First-principles data

Compound; Space group; System; Method; Remark; Result; measured
zinc silicate-III; Pnma; -; r²SCAN; -; "electronic dielectric constant 3.00; lowest optical phonon frequency at Γ 68 1/cm; maximum zone-center phonon frequency with LO-TO splitting 1031 1/cm"; -
La2CuZnAs2O2; P-4m2; -; r²SCAN; -; "reflectance at 450 nm 30 %; reflectance at 550 nm 26 %; reflectance at 633 nm 21 %; reflectance at 650 nm 20 %"; -
triclinic GdCu(SeO3)2Cl; P-1; 155Gd Mössbauer spectrum; r²SCAN; -; average Mössbauer isomer shift (IS) referenced to a source in a matrix of SmPd3 0.59 mm/s; -
trigonal TiSn3S6Te2; P3m1; -4.5% uniaxial strain parallel to [11-20]; r2SCAN+D3(BJ); -; frequency of the lowest Γ-point optical mode (negative values denote imaginary frequencies) 14.55 1/cm; -
monoclinic Rb2K4Zn2O5; C2/m; -; HSE06; -; theoretical E_gap 2.96 eV; -
tetragonal LaPdBi2; P4/nmm; -; r2SCAN+rVV10; -; "nearest-neighbour Pd–Bi distance 2.79 Å; shortest Bi–Bi bond length 3.30 Å; nearest-neighbour La–Pd distance 3.31 Å"; -
tetragonal ZrNbO4; I41md; -; r²SCAN; -; "Curie point 475 K; mean-field critical temperature 699 K; Curie–Weiss temperature 699 K; width of the magnon spectrum 632 meV"; -
Ta2ZnAl; Amm2; -; r²SCAN; -; "small-sphere absorption in water over the 400–700 nm range 12 μm²/μm³; small-sphere absorption in water over the 700–1350 nm range 5.3 μm²/μm³"; -
hexagonal KBaAs; P-62m; -; MS2; -; enthalpy of formation -0.78 eV/atom; -
P in place of Si at the interface of NiSi(010) on Si(001); -; 1.69×10¹⁴ per cm²; HSE06; "an idealized interface; the same calculation in r2SCAN failed its lab check"; "interfacial segregation energy (Si bulk reference) -0.83 eV; dopant energy at the interface relative to that in bulk NiSi -0.66 eV; ΔE for impurity transfer (bulk Si → bulk NiSi) -0.17 eV; change in the conduction-band Schottky barrier with dopant segregation (doped − undoped) -0.08 eV"; -
zinc-blende aluminum arsenide; F-43m; +0.75% (001) biaxial strain; DD-RSH-CAM; -; theoretical E_gap 2.06 eV; unstrained AlAs (F-43m): band gap 2.16 eV (approximate)
Ti3IrAl2N; Fd-3m; -; r²SCAN; -; "nearest-neighbour Ti–N distance 2.14 Å; nearest-neighbour Ir–Al distance 2.49 Å"; -
cubic ordered Cs0.5K0.5Br; Fm-3m; -; PBEsol; -; "frequency of the lowest Γ-point optical mode (negative values denote imaginary frequencies) 67.07 1/cm; mean electronic dielectric constant ε∞ 3.077; directionally averaged long-wavelength refractive index 1.754; birefringence Δn (ne − no) 0.000"; -
Ir3Zn; P63/mmc; -; r²SCAN; -; enthalpy of formation 0.07 eV/atom; -
hexagonal gallium phosphide; -; -; r²SCAN; -; "unit-cell parameter a 3.843 Å; c-axis lattice parameter 6.333 Å"; GaP (P63mc): a = 3.839, c = 6.34 Å (nanostructure, powder X-ray diffraction)
orthorhombic Y4AlS3; Cmmm; -; r²SCAN; -; "reflectance at 450 nm 37 %; reflectance at 550 nm 41 %; reflectance at 633 nm 46 %; reflectance at 650 nm 47 %"; -
orthorhombic ordered Sr0.5Ca1.5Si; Pmc21; -; r²SCAN; -; "average self-force constant of Sr 57 N/m; average self-force constant of Ca 65 N/m; average self-force constant of Si 71 N/m"; -
hexagonal AgCuO2; P63/mmc; -; HSE06; -; theoretical E_gap 1.12 eV; -
tetragonal Fe4Al9; P4/mmm; double counting: fixed, kelvin: 600; r2SCAN+DMFT at 600 K with a fixed double counting, paramagnetic; -; PM-state E_gap (DMFT) 0.0 eV; -
Y5Ag2; C2/c; -; r²SCAN; -; "mean net atomic charge of Y from Bader analysis 1.10 e; mean net atomic charge of Ag from Bader analysis -2.75 e"; -
PbCu2MnCl6; R-3; -; r2SCAN+U shifted to the HSE06 gap; -; "direct-transition absorption onset at α = 1 × 10⁴ cm⁻¹ 3.83 eV; theoretical energy difference ΔE (absorption onset minus band gap) 0.12 eV; direct-transition absorption onset at α = 10 × 10⁴ cm⁻¹ 4.04 eV; absorption coefficient at 589 nm from direct transitions 0.00 per μm; photovoltaic efficiency limit of a 0.5 μm film from direct optical transitions 0.2 %"; -
Ti2InN MAX phase; -; -; r²SCAN; -; "Ti root mean square displacement (1D RMSD) at 0 K 0.039 Å; In root mean square displacement (1D RMSD) at 0 K 0.036 Å; N root mean square displacement (1D RMSD) at 0 K 0.051 Å"; -
SrAg9Zn3; C2/m; -; r²SCAN; -; "Sr-site Vzz 0.49 ×10²¹ V/m²; η of the EFG at Sr 0.59; magnitude of e²qQ/h at the Sr site 3.63 MHz; max. NQR freq. (Sr) 0.588 MHz"; -
rhombohedral Ni2CuSn4; R-3m; -; r²SCAN; -; B0 101 GPa; -
CuAu-I ordered In0.5Ga0.5As; P-4m2; Te_As–Te_As, chemically ordered alloy; HSE06; -; "pairing energy for Fermi energy at the valence band edge (positive means attraction) -0.26 eV; pairing energy for Fermi energy at mid-gap (positive means attraction) -0.26 eV; pairing energy for Fermi energy at the conduction band edge (positive means attraction) -0.26 eV; pairing energy for neutral defects (positive means attraction) -0.26 eV"; -
Ca2B2SiO7; P-421m; +2% uniaxial strain along [100]; G0W0+BSE; -; n_BSE(589 nm) 1.761; -
monoclinic KYCuBr6; C2; -; HSE06; -; theoretical minimum vertical gap between the valence and conduction bands 2.32 eV; -
tetragonal Sr2PdPt3As4; P-4m2; -; r²SCAN; -; theoretical E_gap 0.00 eV; -
rhombohedral Na2BeSnCl6; R3; -; r2SCAN+rVV10; -; "electron occupation of the 5s subshell per tin atom 1.8; centre of gravity of the occupied Sn 5s states with respect to the top of the valence band -4.18 eV; electron occupation of the 5p subshell per tin atom 1.5; electron occupation of the 3p subshell per chlorine atom 5.5; centre of gravity of the occupied Cl 3p states with respect to the top of the valence band -2.55 eV"; -
Ba/HfO2; -; -; r²SCAN; a learned potential made the glass; Φm of the separated electrode 2.31 eV; -
CmIO5; C2/c; -; r²SCAN; -; theoretical E_gap 1.60 eV; -
trigonal AlIn5P6; P-31m; -; PET-OMat-S (machine-learned potential); -; enthalpy of formation 0.03 eV/atom; -